Computed values

r²SCAN and r²SCAN+rVV10 gives vacancy-ordered double perovskite Cs2TeBr6 (Fm-3m) a highest polar longitudinal frequency of 220 cm-1.

DFT-LDA predicts that monoclinic YAlN2 (C2/m) has a mean electron effective mass of 0.35 m_e.

r2SCAN meta-GGA gives rhombohedral Th2BeSi (R3m) a formation energy of -0.38 eV/atom.

r2SCAN meta-GGA gives hexagonal YSc3 (P-6m2) a unscreened plasma energy of free electrons of 2.72 eV, a least unscreened plasma energy over polarisations of 2.67 eV, a sunlight absorbed by an opaque piece of 45 %, a daylight through a 10 nm film of 24 % and a width of hyperbolic range of 0.00 eV.

r²SCAN+U gives kalsilite-type KFeSiO4 a field gradient Vzz (K) of -1.59 ×10²¹ V/m², a field gradient's asymmetry (K) of 0.00, a quadrupole coupling size (K) of 2.32 MHz, a highest NQR line (K) of 1.16 MHz, a field gradient Vzz (Fe) of 0.86 ×10²¹ V/m² and a field gradient's asymmetry (Fe) of 0.00.

r²SCAN+U gives orthorhombic Sr4Mn3O10 (Cmce) a volume of 12.6 Å³/atom. In experiments on it, the volume is 12.58 Å³/atom (293 K, diffraction).

HSE06 hybrid DFT gives Ge on the Al site neighboring Zr on the Al site (GeAl–ZrAl) in sapphire (Al2O3) (remark: shallow levels aren't counted) a highest stable charge of 2 e.

PET-OMAD-S (machine-learned potential) gives monoclinic SrPdIn3Ga (Cm) (-0.5% [010] uniaxial strain) a volume of 22.8 Å³/atom.